Calculated properties

DFT (r2SCAN) predicts that Hf₂TiAl (Pmma) has an intraband plasma frequency of 3.00 eV, an rms band velocity at the Fermi level of 3.51 ×10⁵ m/s, an electrical resistivity times electron MFP of 21.0 ×10⁻¹⁶ Ω m², a minimum plasma frequency of 1.98 eV, a maximum Drude plasma frequency of 4.29 eV and a resistivity scaling figure of merit ρλ for the best axis of 11.8 ×10⁻¹⁶ Ω m².
DFT (r2SCAN) predicts that BaAl₄O₇ (Pnma) has an Al–O nearest-neighbor distance of 1.73 Å and a Ba–O nearest-neighbor distance of 2.88 Å.
DFT (r2SCAN) gives RhVO₄ (Pnc2) a Rh 4d PDOS per atom integrated over occupied states of 7.2, an occupied Rh 4d band center relative to the valence band maximum of -3.13 eV, a V 3d PDOS per atom integrated over occupied states of 2.9, an occupied V 3d band center relative to the valence band maximum of -5.00 eV, an O 2p PDOS per atom integrated over occupied states of 4.8 and an occupied O 2p band center relative to the valence band maximum of -4.88 eV.
r2SCAN+rVV10 predicts that RbInO₂ (R-3m) (under uniaxial strain of +3% in the [0001] direction) has a strain energy of 6.644 meV/atom and a uniaxial stress (+ tensile, − compressive) of 4.815 GPa.
DFT (r2SCAN) predicts that Pd₄Au₅ (Immm) has a ΔEf of -0.1 eV per atom.
SevenNet-0 (machine-learned potential) gives La₂Ru₃Pt (R-3m) a frequency of the lowest Γ-point optical mode (negative values denote imaginary frequencies) of -52.91 cm^-1.
HSE06 + spin-orbit coupling predicts that IrBiAs (P2₁/c) has an intrinsic σ/τ at 300 K of 0.0031 ×10¹⁸ per Ω m s, an intrinsic σ/τ at 600 K of 0.24 ×10¹⁸ per Ω m s and an intrinsic σ/τ at 900 K of 1.3 ×10¹⁸ per Ω m s.
DFT (r2SCAN) predicts that MoO₃ (Cmcm) has a shear modulus G of 49.7 GPa, an E-modulus of 128 GPa, a Poisson's coefficient ν of 0.29, a calculated density of 4.18 g/cm3, a K of 93.0 GPa and a Ranganathan–Ostoja-Starzewski anisotropy index of 1.1. Experiment gives MoO3 (orthorhombic, Pnma) a density of 4.692 g/cm³.
DFT (r2SCAN) gives the (1 0 0) facet of Pb₁₅ZnTe₁₆ (Im-3m) a surface energy per unit area of 0.2 J/m².
DFT (r2SCAN) gives TiTa₃Mn₈ (P3m1) a shortest Mn–Mn distance of 2.41 Å, a Ta–Mn nearest-neighbor distance of 2.87 Å and a Ti–Mn nearest-neighbor distance of 2.87 Å.
DFT (r2SCAN) gives Hf₄AgAuN₂ (Amm2) a stiffness coefficient c11 of 342 GPa, a stiffness coefficient c12 of 108 GPa, a stiffness coefficient c13 of 135 GPa, a stiffness coefficient c22 of 336 GPa, a stiffness coefficient c23 of 83.9 GPa and a stiffness coefficient c33 of 291 GPa.
r2SCAN+rVV10 with HSE06 band edges predicts that F-43m ZnTe(110) on Cmcm Ta3N5(001) has a hole barrier from the film into the substrate of 0.25 eV and an electron barrier from the substrate into the film of 0.05 eV.
r2SCAN+rVV10 shifted to the HSE06 gap predicts that C₁₄H₁₃Ag₂NO₅P₂ (P-1) has a direct-transition absorption onset at α = 1 × 10⁴ cm⁻¹ of 4.20 eV, a calculated absorption onset relative to the band gap of 0.07 eV, a direct-transition absorption onset at α = 10 × 10⁴ cm⁻¹ of 5.13 eV, an optical absorption coefficient for vertical transitions at a wavelength of 589 nm of 0.00 per μm and an ideal PCE at 0.5 μm absorber thickness (direct transitions only) of 0.0 %.
DFT (r2SCAN) gives half-Heusler TiCoAs a bandgap pressure coefficient αP of 9.8 meV/GPa, a calculated dE_g/d ln V of -1.73 eV, a calculated logarithmic volume derivative of the minimum direct bandgap of -2.71 eV and a K of 177 GPa.
r2SCAN0 predicts that MoGe2 (P6222) (+0.75% biaxial strain in the (0001) plane) has a volume per atom of 15 A^3/atom. Measurements on unstrained MoGe2 (Pnma) find a volume of 15.65 Å³/atom (diffraction).
DFT (r2SCAN) gives MnPd₃Zn (Cmcm) a Mn 3d partial density of states at the Fermi level per eV per Mn atom of 0.16, a Pd 4d partial density of states at the Fermi level per eV per Pd atom of 0.16 and a Zn 3d partial density of states at the Fermi level per eV per Zn atom of 0.006.